DFT (PBEsol) gives the magnesium antimonide Mg3Sb2 (P-3m1) (-1.5% uniaxial strain along [11-20]) a minimum optical phonon frequency ω_min at the Γ point (imaginary modes negative) of 75.41 cm⁻¹.

DFT (PBEsol) gives the gallium bromide GaBr3 (R-3c) a minimum optical phonon frequency ω_min at the Γ point (imaginary modes negative) of 33.81 cm⁻¹.

MACE-MPA-0 (machine-learned potential) gives the potassium bismuth tin oxide KBiSn2O6 (Fm-3m) a minimum optical phonon frequency ω_min at the Γ point (imaginary modes negative) of -253.1 cm⁻¹.

DFT (PBEsol) gives AgCuAl (F-43m) a minimum optical phonon frequency ω_min at the Γ point (imaginary modes negative) of 174.1 cm⁻¹ and an electron mean free path λ (300 K) of 12.30 nm.

MACE-MPA-0 (machine-learned potential) gives the titanium aluminum boride Ti2AlB (P6_3/mmc) a minimum optical phonon frequency ω_min at the Γ point (imaginary modes negative) of 85.34 cm⁻¹.

WC gives rocksalt ZrN (Fm-3m) (-2.25% biaxial strain in the (001) plane) a minimum optical phonon frequency ω_min at the Γ point (imaginary modes negative) of 481.4 cm⁻¹.

SevenNet-0 (machine-learned potential) gives the Ti-Ni-Zr compound TiNi2Zr (Fm-3m) (on the lattice of TiNi2Al) a minimum optical phonon frequency ω_min at the Γ point (imaginary modes negative) of 128.9 cm⁻¹.

DFT (PBEsol) gives O3-NaCoO2 (R-3m) (at 10 GPa) a minimum optical phonon frequency ω_min at the Γ point (imaginary modes negative) of 233.4 cm⁻¹, a mean κ_lat (T = 300 K) of 50.66 W m-1 K-1, a lattice thermal conductivity perpendicular to the c axis at room temperature of 65.43 W m-1 K-1 and a mean phonon thermal conductivity κ_ph at room temperature, excluding phonon-isotope scattering of 50.70 W m-1 K-1. Measurements on NaCoO2 (R-3m) at ambient pressure find a thermal conductivity of 37 W/(m K) (in the basal plane, 300 K).